DFT results

- GeSeTh (space group I4/mmm, #139): PBEsol with the coupling to phonons electronic heat capacity coefficient γel 2.37 mJ/(mol K²)
- SnBr4 (space group P-43m): LDA volume per atom 31.8 Å³ per atom [experiment: SnBr4 (P21/c): volume = 38.96 Å³/atom (diffraction)]
- Al2As3In (space group P3m1, #156), in the GaAl2As3 lattice: HSE06@PBE calculated bandgap energy 1.60 eV
- LiO6W2 (space group Immm, #71): GGA-PBEsol direction-averaged CLTE (PBEsol, full QHA, T = 300 K) 14.6 ppm/°C, degree of compensation of positive thermal expansion by NTE modes at T = 300 K, calculated with PBEsol 0.0 %, thermal pressure coefficient (∂P/∂T)_V over 300–1000 K (PBEsol) 4.93 MPa/K
- MoNaO3 (space group P-1, #2): r2SCAN+U mass density 4.88 g cm⁻³, decomposition energy (negative if stable) 59 meV/atom, DOS at EF 0.10 per eV per atom
- MoV2 (space group Fd-3m): r²SCAN room-temperature resistivity 19.2 μΩ·cm
- LiNa2S4Ta (space group I-42m, #121): r²SCAN mass density 3.49 g cm⁻³, energy of cohesion 4.25 eV/atom
- CaF6Rb2Sn (space group Fm-3m, #225): r²SCAN enthalpy of formation -3.12 eV/atom
- Al2CuIr (space group P-6m2, #187), in the AgCuAl2 lattice: LDA (remark: doubtful) mean magnitude of the group velocity on the Fermi surface 5.023 10⁵ m/s
- CrO6Ru2 (space group P42/mnm, #136): r2SCAN+U mass density 6.24 g cm⁻³, decomposition energy (negative if stable) -6 meV/atom, DOS at EF 0.28 per eV per atom
- AsBe2Sc3Si2 (space group R-3m, #166): PBEsol with the coupling to phonons electronic heat capacity coefficient γel 8.76 mJ/(mol K²)
- AlN grown in a hydrogen ambient (10^0 bar, 650 °C, anion share 1) with Mg at a doping level of 10^16.5 cm⁻³ and given a post-growth anneal at 650 °C: HSE (33% exact exchange) (remark: hydrogen from H2 or its compound with the anion, whichever gives it the lower chemical potential) thermal ionisation energy of the acceptor 0.908 eV
- InPd2Sb (space group Fm-3m, #225): HSE mass density 10.15 g cm⁻³
- macedonite (O3PbTi): GW (G₀W₀@PBE) calculated bandgap energy 3.49 eV
- NaO4V2 (space group Pmmn, #59): r2SCAN+U enthalpy of formation -2.40 eV/atom
- tetragonal InLiO2, +2% (001) biaxial strain, out-of-plane dimension fixed: WC CBM effective mass 0.28 mₑ